Simulation summary

Mg2Si (Fm-3m) (+1% biaxial strain in the (110) plane) was studied in PET-OMAD-S (machine-learned potential), where its volume equals 21.4 Å³/atom. In the lab, unstrained Mg2Si (Fm-3m) shows a volume of 21.34 Å³/atom (diffraction).

In<sub>3</sub>AlN<sub>4</sub> (R-3m, No. 166) was studied in GFN1-xTB (tight binding), where its volume equals 13.4 Å³/atom.